Simulation summary

When a sheet of GeBiSbSe4 is calculated with PBE (remark: doubtful), the ionization energy is 5.56 eV. When cubic Heusler LuPt2In is calculated with r2SCAN, the magnetic moment is 0.00 μB per atom. We ran r²SCAN+rVV10 on Rb3Ag3Bi2 in R-3m, no. 166 and found that its shear modulus is 9.5 GPa and its Young's modulus is 24.7 GPa. When the SiO2 cancrinite framework at a temperature of 355 K and a pressure of 3 bar (20% Xe in Kr, emptied to 0.02 bar) is calculated with the DFT code (rVV10), the working capacity is 0.475 mmol/g. We ran r2SCAN on Y2BiPo in R-3m, no. 166 and found that its phonon-limited resistivity at 300 K is 30.9 μΩ cm. When Au2SiS4 in C2/m, no. 12 is calculated with r²SCAN+rVV10, the density is 5.60 g/cm³ and the cohesive energy is 3.85 eV/atom. We ran G0W0 from r²SCAN (with r²SCAN's spin-orbit coupling added) on HgZnCr2O8 in Pm, no. 6 and found that its calculated least direct gap by G0W0 with spin-orbit coupling is 3.42 eV and its calculated excess of the least direct gap over the band gap by G0W0 with spin-orbit coupling is 0.10 eV. When GdRh3B2 in P6/mmm, no. 191 is calculated with PBEsol, Reuss's bound at 300 K, the Reuss bulk modulus at 300 K by PBEsol is 216 GPa. We ran r2SCAN on ZrVSb in P4/nmm and found that its density is 7.56 g/cm³, its energy above competing phases is 55 meV/atom, its cohesive energy is 4.83 eV/atom and its states at Fermi level is 0.67 per eV per atom. We ran DD-r²SCANH with spin-orbit coupling on barium calcium tungstate (Ba2CaWO6) in I4/m, no. 87 and found that its calculated band gap is 5.27 eV. In experiments on it, the band gap is 3.6 eV (powder, diffuse reflectance). When VTaCP in P-6m2, no. 187 is calculated with SevenNet-0 (machine-learned potential), the lowest optical phonon at the zone centre (negative if imaginary) is -94.47 cm⁻¹. When Mg4Al3Ge4 in C2/m, no. 12 (wavelength: 300, thickness: 10) is calculated with PBEsol, from the optical spectrum, the plasma energy of the free electrons is 4.88 eV. When KNa3Te2O6 in P-3, no. 147 is calculated with MACE-MPA-0 (machine-learned potential), the formation energy is -1.60 eV per atom. We ran PBE on bcc tantalum metal and found that its volume is 18.2 Å³ per atom. Experiment gives it a volume of 18.01 Å³/atom (diffraction). We ran PBEsol on α-calcium fluoride (at 20 GPa) and found that its electron effective mass is 0.56 electron masses. We ran r²SCAN+rVV10 on KMn2NS in I4mm, no. 107 and found that its density is 3.63 g/cm³, its energy above competing phases is 190 meV/atom and its cohesive energy is 3.95 eV/atom. We ran r2SCAN on half-Heusler ScAuSn in F-43m, no. 216 (at 1.5 GPa) and found that its volume is 22.2 Å³ per atom. In experiments on ScAuSn (F-43m) at ambient pressure, the volume is 22.04 Å³/atom (diffraction). When Na2MgCl4 in Pbam is calculated with r2SCAN, the hole self-trapping energy is 1.01 eV and the depth of the self-trapped hole's level is 2.95 eV. We ran r2SCAN on SiSn in P-6m2, no. 187 (-2.4% biaxial strain in the (0001) plane, other dimensions held) and found that its energy relative to the unstrained cell is 17.04 meV/atom and its mean in-plane stress, positive in tension is -4.416 GPa. We ran PBE on antifluorite rubidium telluride and found that its volume is 53.0 Å³ per atom. We ran r²SCAN+rVV10 on Cs3InGa2S6 in C2/c, no. 15 (window: 120 400) and found that its strongest Raman line between 120 and 400 cm⁻¹ is 340 cm⁻¹, its scattering efficiency of the strongest Raman line between 120 and 400 cm⁻¹ is 465.2 10⁻⁹ per cm and steradian, its scattering efficiency of all the Raman lines between 120 and 400 cm⁻¹, longitudinal ones aside is 837.4 10⁻⁹ per cm and steradian, its share of the strongest Raman line between 120 and 400 cm⁻¹ in the spectrum's area is 46 % and its highest vibration at Γ, without the longitudinal shift is 379 cm⁻¹. When wurtzite MgSe in P63mc (at 1.5 GPa) is calculated with LDA, the volume is 24.6 Å³ per atom. We ran LDA+U on Ba2CuO3 in Immm, no. 71 and found that its calculated band gap is 0.00 eV. When the (0001) Ni3Sb3Te surface in P3m1, no. 156 is calculated with RPBE, the adsorption energy of C by RPBE is 4.00 eV, the adsorption energy of CH3 by RPBE is 1.04 eV and the adsorption energy of C less that of CH3 by RPBE is 2.96 eV.